{"formula": "BaAu5Ga3", "sg": "Cmcm", "xc": "r2SCAN meta-GGA", "formation energy relative to the convex hull [meV per atom]": 25, "cohesive energy [eV/atom]": 3.53, "DOS(EF) [per eV per atom]": 0.34, "band-structure Sommerfeld coefficient γ_band [mJ/(mol K²)]": 7.20, "crystal density [g/cm3]": 11.71, "ΔHf (incl. SOC) [eV/atom]": -0.463}
{"formula": "ZrMo2C2", "sg": "Immm", "xc": "PBEsol+DMFT", "Sommerfeld coefficient [mJ/(mol K²)]": 7.095}
{"formula": "Mg2Ir3Sn", "sg": "Cmmm", "xc": "r2SCAN meta-GGA", "formation energy relative to the convex hull [meV per atom]": 35, "cohesive energy [eV/atom]": 5.07, "DOS(EF) [per eV per atom]": 0.20, "band-structure Sommerfeld coefficient γ_band [mJ/(mol K²)]": 2.76, "crystal density [g/cm3]": 13.37, "ΔHf (incl. SOC) [eV/atom]": -0.363}
{"formula": "chalcopyrite lithium indium selenide (LiInSe2)", "xc": "r2SCAN, harmonic, at constant volume", "CV(298 K) from r2SCAN harmonic phonons [J/(mol K)]": 92.4, "measured": "LiInSe2 (Pna21): heat capacity 95.08 J/(mol K) (295 K, calorimetry)"}
{"formula": "PdCoO2 delafossite", "case": "shear strain of +2.4% between the [1-100] and [0001] directions", "xc": "PBEsol+DMFT", "Sommerfeld coefficient [mJ/(mol K²)]": 1.436, "measured": "unstrained PdCoO2 (R-3m): Sommerfeld coefficient 1.28 mJ/(mol K²)"}
{"formula": "ZnCoO3", "sg": "C2/c", "xc": "r2SCAN+U", "phonon entropy Sph(50 K) [J/(mol K)]": 4.5, "phonon entropy Sph(100 K) [J/(mol K)]": 19.0, "phonon entropy Sph(200 K) [J/(mol K)]": 52.5, "phonon entropy Sph(298 K) [J/(mol K)]": 84.5, "phonon entropy Sph(600 K) [J/(mol K)]": 157.0, "phonon entropy Sph(1000 K) [J/(mol K)]": 217.0}
{"formula": "SrMg2Cu2Ge2", "sg": "R-3m", "xc": "r2SCAN meta-GGA", "formation energy relative to the convex hull [meV per atom]": 16, "cohesive energy [eV/atom]": 3.35, "DOS(EF) [per eV per atom]": 0.22, "band-structure Sommerfeld coefficient γ_band [mJ/(mol K²)]": 3.64, "crystal density [g/cm3]": 4.95}
{"formula": "Mg2FeH6", "sg": "Fm-3m", "case": "at 10 GPa", "xc": "DFT (PBEsol)", "lowest optical-branch frequency at the BZ center (negative for an imaginary mode) [cm^-1]": 269.9, "directionally averaged linear coefficient of thermal expansion (CTE) at room temperature [ppm/°C]": 10.43, "Grüneisen coefficient at a temperature of 300 K": 1.400, "Cp at room temperature [J/(mol K)]": 95.94, "entropy (298.15 K) [J/(mol K)]": 74.484, "measured": "Mg2FeH6 (Fm-3m) at ambient pressure: linear thermal expansion coefficient 19.5 10⁻⁶/K (powder, 295 K, high-temperature X-ray diffraction)"}
{"formula": "Ba(O2)F3", "sg": "P-1", "xc": "r2SCAN+rVV10", "CV at 50 K [J/(mol K)]": 40.8, "CV at 100 K [J/(mol K)]": 84.0, "CV at 200 K [J/(mol K)]": 119.4, "CV at 298 K [J/(mol K)]": 130.2, "CV at 600 K [J/(mol K)]": 141.0, "CV at 1000 K [J/(mol K)]": 145.8}
{"formula": "La3CoBi", "sg": "Pm", "xc": "r2SCAN+rVV10", "formation energy relative to the convex hull [meV per atom]": 50, "cohesive energy [eV/atom]": 4.58, "DOS(EF) [per eV per atom]": 0.60, "band-structure Sommerfeld coefficient γ_band [mJ/(mol K²)]": 7.10, "crystal density [g/cm3]": 7.67, "ΔHf (incl. SOC) [eV/atom]": -0.526}
{"formula": "Co2Ni3", "sg": "I4/mmm", "xc": "r2SCAN meta-GGA", "formation energy relative to the convex hull [meV per atom]": 8, "cohesive energy [eV/atom]": 4.69, "DOS(EF) [per eV per atom]": 0.73, "band-structure Sommerfeld coefficient γ_band [mJ/(mol K²)]": 8.55, "crystal density [g/cm3]": 9.22, "measured": "Co0.4Ni0.6 (alloy, Fm-3m): density 9 g/cm³ (film, electrodeposited)"}
{"formula": "γ-molybdenum monocarbide (MoC)", "sg": "P-6m2", "case": "+3% biaxial strain in (10-10), no Poisson relaxation", "xc": "PBEsol+DMFT", "Sommerfeld coefficient [mJ/(mol K²)]": 1.108, "measured": "unstrained MoC (phase not stated): Sommerfeld coefficient 4.4 mJ/(mol K²) (nearly stoichiometric, composition closest to 1:1)"}
{"formula": "melt-quenched amorphous B2O3–GeO2–SiO2 (22 mol% B2O3, 41.5 mol% GeO2, 36.6 mol% SiO2)", "xc": "r2SCAN+rVV10", "remark": "a learned potential made the glass", "phonon entropy Sph (T = 300 K) [k_B per atom]": 1.91, "zero-point energy [meV per atom]": 104}
{"formula": "YTiO", "sg": "P4/nmm", "xc": "PBEsol+DMFT", "Sommerfeld coefficient [mJ/(mol K²)]": 9.537}
{"formula": "NiSbTe(001)", "sg": "P2_13", "case": "9.4 Å thick", "xc": "PBEsol+DMFT", "Sommerfeld coefficient [mJ/(mol K²)]": 4.458}
{"formula": "TaFe2Rh", "sg": "P4/mmm", "xc": "r2SCAN meta-GGA", "formation energy relative to the convex hull [meV per atom]": 107, "cohesive energy [eV/atom]": 5.84, "DOS(EF) [per eV per atom]": 0.58, "band-structure Sommerfeld coefficient γ_band [mJ/(mol K²)]": 5.44, "crystal density [g/cm3]": 12.09, "ΔHf (incl. SOC) [eV/atom]": -0.166}